Simulation summary

* YbVO4 (I41/amd): r2SCAN site moments (Yb) 0.96 μB
* rhombohedral ordered LiTa0.25Nb0.75O3 (R3, rhombohedral), thulium-on-lithium substitution (Tm_Li), site at 0 0 0.5, multiplicity 3, Wyckoff letter a: HSE06 (remark: further charges may be stable; 4f levels left out) transition level above valence band (+2/+1) 4.16 eV, transition level below conduction band (+2/+1) 0.96 eV
* Zr3GeCN (P-3m1): r2SCAN states at the Fermi level per eV per atom of its element (Zr 4d) 0.49, states at the Fermi level per eV per atom of its element (Ge 4s) 0.014, states at the Fermi level per eV per atom of its element (Ge 4p) 0.20, states at the Fermi level per eV per atom of its element (C 2p) 0.052, states at the Fermi level per eV per atom of its element (N 2p) 0.089
* melt-quenched amorphous Te-Ge-S (20 at.% Ge and 15 at.% S, balance Te): r2SCAN with HSE06's shift (remark: a learned potential made the glass; this method failed a lab check: Tauc gap, between like materials) calculated Tauc gap 0.799 eV
* chekhovichite (Bi2O11Te4): r2SCAN volume 15.6 Å³ per atom; vs experimental value: volume 15.40 Å³/atom (diffraction)
* trigonal GeO2(10-10)/cubic AlP(110): r2SCAN+rVV10 with HSE06 band edges valence offset (film less substrate) -2.51 eV, conduction offset (film less substrate) 0.654 eV
* orthorhombic Ni2Pt3Ru (Cmmm, orthorhombic): r2SCAN field gradient Vzz (Ru) 1.48 ×10²¹ V/m², quadrupole coupling size (Ru) 16.5 MHz, highest NQR line (Ru) 4.72 MHz
* cubic Au5La (F-43m, cubic): LDA density of states within about 0.2 eV of the Fermi level 0.472 states/eV per atom
* monoclinic NH4VO2(SO4)·3H2O (P21, monoclinic): r2SCAN+rVV10 energy above hull 10 meV/atom, cohesive energy 4.10 eV/atom, density 2.22 g/cm³
* hexagonal Mg3N2 (trimagnesium dinitride) (P63/mmc, hexagonal): r2SCAN electron Frohlich coupling 0.799, electron polaron binding 54 meV, electron polaron mass 0.23 m_e, mean longitudinal polar phonon 66 meV
* MnP-type nickel monosilicide (Pnma, orthorhombic): WC (remark: doubtful) density of states within about 0.2 eV of the Fermi level 0.247 states/eV per atom
* monoclinic CuInSTe (Cc, monoclinic): LDA highest zone-centre vibration of the computed cell 309.4 cm⁻¹, energy of mixing from CuInS2 and CuInTe2 in the I-42d structure 21.06 meV/atom
* alpha-mercury(II) sulfide, lithium-on-mercury substitution (Li_Hg): r2SCAN+rVV10 with HSE06 band edges (remark: further charges may be stable) unpaired electrons (charge +1) 0.00, unpaired electrons (charge 0) 1, unpaired electrons (charge -1) 0.00
* monoclinic Ba2BiGaO (P21/m, monoclinic): r2SCAN+rVV10 distance to the next valence band 0.74 eV
* CoV2O6 (C2/c): r2SCAN+U bulk over shear modulus 2.11, longitudinal sound speed 5.53 km/s, transverse sound speed 2.98 km/s, mean sound speed 3.33 km/s, Debye temperature 418 K, minimum lattice thermal conductivity 1.1 W/(m K)
* monoclinic BiCaCuSe3 (P21/m, monoclinic), (10-1) surface, outermost layer Ca, subsurface Se, from the bulk band edges: r2SCAN+rVV10 surface electron affinity 2.44 eV
* monoclinic ordered IrSbTe0.5S0.5 (P21, monoclinic): r2SCAN+rVV10 shear modulus 75 GPa, Young's modulus 191 GPa
* monoclinic B2S6Sr3 (C2/c, monoclinic): r2SCAN mean on site force constant (Sr) 69 N/m, mean on site force constant (B) 294 N/m, mean on site force constant (S) 155 N/m
* orthorhombic PS2Y3 (Immm, orthorhombic): r2SCAN shear modulus 59.8 GPa, Young's modulus 148 GPa, Poisson ratio 0.24, density 4.61 g/cm³, hydrostatic bulk modulus 94.5 GPa, universal anisotropy index 0.89
* rhombohedral LiNO3 (lithium nitrate) (R-3c, rhombohedral), conduction electrons: r2SCAN + spin-orbit coupling Seebeck coefficient at 900 K (doping 1e+18 per cm³) -832 μV/K, Seebeck coefficient at 900 K (doping 1e+19 per cm³) -634 μV/K, Seebeck coefficient at 900 K (doping 1e+20 per cm³) -435 μV/K, Seebeck coefficient at 900 K (doping 1e+21 per cm³) -239 μV/K
* TiSi2 (P6422): r2SCAN mean energy of a set of vacancies 2.55 eV
* tetragonal CuIn3Pt12 (P4/mmm, tetragonal): r2SCAN unscreened plasma energy of free electrons 4.15 eV, least unscreened plasma energy over polarisations 3.47 eV, lowest plasmon 23.00 eV, plasmonic quality −ε1/ε2 at 633 nm 0.26, sunlight absorbed by an opaque piece 34 %, daylight through a 10 nm film 17 %
* tetragonal AuInSe2 (P42/m, tetragonal): r2SCAN+rVV10 highest phonon frequency 251 cm-1, highest longitudinal phonon frequency at gamma 244 cm-1, mean phonon frequency 123 cm-1, Debye temperature of the mean phonon frequency 235 K, widest phonon gap 23 cm-1, zero point energy 22.8 meV/atom
* monoclinic OsPtRe8 (Pm, monoclinic): r2SCAN volume 14.6 Å³ per atom
* tetragonal As2OSSr5 (P4/mmm, tetragonal), (001) surface, outermost layer SrS, subsurface Sr, from the bulk band edges: HSE06 surface electron affinity 2.16 eV
* rhombohedral F6PbPt (R-3, rhombohedral): r2SCAN elastic Debye temperature 144.5 K
* orthorhombic F5InKRb (Pmmm, orthorhombic): r2SCAN+D3(BJ)-ATM electron effective mass 0.62 electron masses
* tetragonal CuNi9Sc2 (P4/mmm, tetragonal): r2SCAN field gradient Vzz (Sc) -0.06 ×10²¹ V/m², field gradient's asymmetry (Sc) 0.00, quadrupole coupling size (Sc) 0.317 MHz, highest NQR line (Sc) 0.068 MHz, field gradient Vzz (Cu) -0.23 ×10²¹ V/m², field gradient's asymmetry (Cu) 0.00
* Zn2Pt2SnO8 (Pnnm): r2SCAN formation energy -1.21 eV per atom
* orthorhombic HfPTi2 (Cmcm, orthorhombic): the Boltzmann equation for a metal (r2SCAN, scaled by Ziman's formula, with PBEsol's spin-orbit correction) phonon-limited resistivity at 77 K by Ziman's formula in r2SCAN, with any correction for spin-orbit coupling 5.07 μΩ cm
* cubic RbH(110)/tetragonal CuGaS2(110) interface: r2SCAN+rVV10 work of separation 1.11 J/m², shortest distance across 1.57 Å, interface dipole -2.66 eV
* tetragonal Ni2PtRh (I-4m2, tetragonal): r2SCAN interband ε2 (3 eV) 15, interband ε2 (5 eV) 6.1